First-principles data

compound, symmetry, system, experimental value, functional, longitudinal wave velocity of the polycrystalline aggregate [km/s], aggregate shear-wave velocity VS [km/s], Debye temperature (elastic) [K]
macedonite (lead titanium oxide), -, (001)-plane biaxial strain: +1%, "unstrained PbTiO3 (P4mm): Debye temperature 337 K (polycrystal, calorimetric, specific heat)", DFT-PBEsol, 4.377, 2.485, 353.6
Li4Mg3ZnAs4, P-43m, -, -, DFT-PBEsol, 5.471, 3.348, 413.7
CdAu5, F-43m, -, -, PET-OMat-S (machine-learned potential), 2.937, 1.066, 133.3
Pb2SeSO6, Pm, -, -, optB88-vdW, 3.660, 1.880, 249.8
GaAlN2, P3m1, -1.2% biaxial strain in the (0001) plane, -, DFT-PBEsol, 8.660, 4.839, 726.8
rock-salt PbSe, Fm-3m, -, "longitudinal speed of sound 3200 m/s (300 K, ultrasonic pulse-echo), transverse speed of sound 1750 m/s (300 K, ultrasonic pulse-echo), Debye temperature 138 K (200 K, calorimetric)", DFT-PBE, 3.226, 1.837, 195.4
vacancy-ordered double perovskite cesium hexachlorotellurate, -, -, -, PET-OMat-S (machine-learned potential), 1.992, 1.255, 125.1
TiRuIrAl, F-43m, -, -, DFT-PBEsol, 6.275, 3.584, 495.0
titanium mononitride, Fm-3m, constrained to the TiC lattice, "unstrained TiN (Fm-3m): longitudinal speed of sound 9.4 km/s (Brillouin scattering), transverse speed of sound 5.72 km/s (Brillouin scattering); unstrained TiN (rock-salt (B1), Fm-3m): Debye temperature 636 K", PET-OMAD-S (machine-learned potential), 8.428, 5.102, 782.0
zinc-blende gallium(III) antimonide, F-43m, -, "longitudinal speed of sound 4.26 km/s (298 K), transverse speed of sound 2.52 km/s, Debye temperature 266 K (referred to 0 K)", DFT-PBE, 3.950, 2.289, 243.3
Al2AsP, P-4m2, -, -, DFT-PBEsol, 6.663, 3.724, 442.8
halite (table salt), -, 6 GPa, "NaCl (Fm-3m) at ambient pressure: Debye temperature 281 K (298 K, calorimetric, room temperature fit); NaCl (rock salt, Fm-3m) at ambient pressure: longitudinal speed of sound 4.555 km/s (300 K, Hill average from single-crystal constants, ultrasonic pulse), transverse speed of sound 2.612 km/s (300 K, Hill average of measured single-crystal constants, ultrasonic pulse)", PET-OMAD-S (machine-learned potential), 5.635, 2.930, 367.3
B6Sb5As, Cm, -, -, PET-OMAD-S (machine-learned potential), 5.741, 3.433, 439.3
Ta3AlC, Pm-3m, -, -, SevenNet-l3i5 (machine-learned potential), 5.257, 2.433, 327.3
zinc-blende gallium(III) arsenide, -, -, "longitudinal speed of sound 5.24 km/s, transverse speed of sound 3.35 km/s (single crystal, 300 K, piezoelectrically active shear mode), Debye temperature 344 K (0 K)", PET-OMAD-S (machine-learned potential), 4.634, 2.663, 311.0
Li2RhAl, F-43m, -, -, PET-OMAD-S (machine-learned potential), 5.456, 2.906, 410.5
B3PN2, Imm2, -, -, PET-OMAD-S (machine-learned potential), 12.87, 8.033, 1339
cubic antiperovskite Ca3NBi, -, -, -, PET-OMAD-S (machine-learned potential), 5.034, 3.198, 369.6
InGa2Al2AsSb4, C2, -, -, PET-OMAD-S (machine-learned potential), 4.087, 2.255, 244.7
Lu3PbC, Pm-3m, -, -, PET-OMAD-S (machine-learned potential), 3.799, 2.272, 270.3
TiNbH4, P4/mmm, -, -, DFT-PBE, 6.649, 3.251, 552.8
antiperovskite Ca3PbO, Pm-3m, -, -, DFT-PBEsol, 4.838, 3.034, 354.1
Sc4AlInN6, C2/m, -, -, DFT-PBEsol, 8.835, 5.269, 782.2
antifluorite dipotassium telluride, -, -, -, PET-OMAD-S (machine-learned potential), 2.896, 1.607, 150.8